First-principles data

formula	space group	system	functional	result	measured
Hf2TiAgC	P4/mmm	-	r2SCAN	E_above_hull 94 meV per atom; cohesive energy Ec 5.99 eV per atom; electronic DOS g(EF) 0.40 per eV per atom; γ_band 4.70 mJ/(mol K²); crystal density 10.4 g/cm3; DFT+SOC formation energy -0.419 eV per atom	-
sodium hydrogen sulfide (NaSH)	#11	-	r2SCAN	S_vib at 50 K 8.7 J/(mol K); S_vib at 100 K 28.5 J/(mol K); S_vib at 200 K 60.6 J/(mol K); S_vib at 298 K 83.4 J/(mol K); S_vib at 600 K 127.5 J/(mol K); S_vib at 1000 K 161.7 J/(mol K)	NaSH (R-3m): standard entropy 82.8 J/(mol K) (298.15 K)
W8Fe	#139	-	r2SCAN	E_above_hull 92 meV per atom; cohesive energy Ec 7.51 eV per atom; electronic DOS g(EF) 0.33 per eV per atom; γ_band 7.02 mJ/(mol K²); crystal density 18.14 g/cm3; DFT+SOC formation energy 0.097 eV per atom	-
Eu2NH	#166	-	r2SCAN	E_above_hull 0.0 meV per atom; cohesive energy Ec 3.81 eV per atom; electronic DOS g(EF) 0.81 per eV per atom; γ_band 7.64 mJ/(mol K²); crystal density 7.67 g/cm3	-
Pd5AlSb	#123	-	r2SCAN	E_above_hull 19 meV per atom; cohesive energy Ec 4.39 eV per atom; electronic DOS g(EF) 0.15 per eV per atom; γ_band 2.52 mJ/(mol K²); crystal density 9.83 g/cm3; DFT+SOC formation energy -0.575 eV per atom	-
Ni3AuSn6	#12	-	PBEsol+DMFT	γ 10.06 mJ/(mol K²)	-
FeSi	Pm-3m	at 3 GPa	PET-OMAD-S (machine-learned potential)	orientation-averaged linear thermal expansion coefficient αL(300 K) 9.422 ppm/°C; mode-averaged Grüneisen parameter at T = 300 K 2.086; molar heat capacity at constant pressure and 300 K 42.64 J/(mol K); S at 298.15 K 38.48 J/(mol K)	FeSi (P213) at ambient pressure: linear thermal expansion coefficient 13 10⁻⁶/K (298 K), heat capacity 48.18 J/(mol K) (single crystal, 297.99 K, adiabatic calorimetry), standard entropy 11 cal/(mol K) (298 K)
FrAmTe2	R-3m	-	r2SCAN+rVV10	E_above_hull 14 meV per atom; electronic DOS g(EF) 0.76 per eV per atom; γ_band 7.20 mJ/(mol K²); crystal density 7.16 g/cm3; DFT+SOC formation energy -1.420 eV per atom	-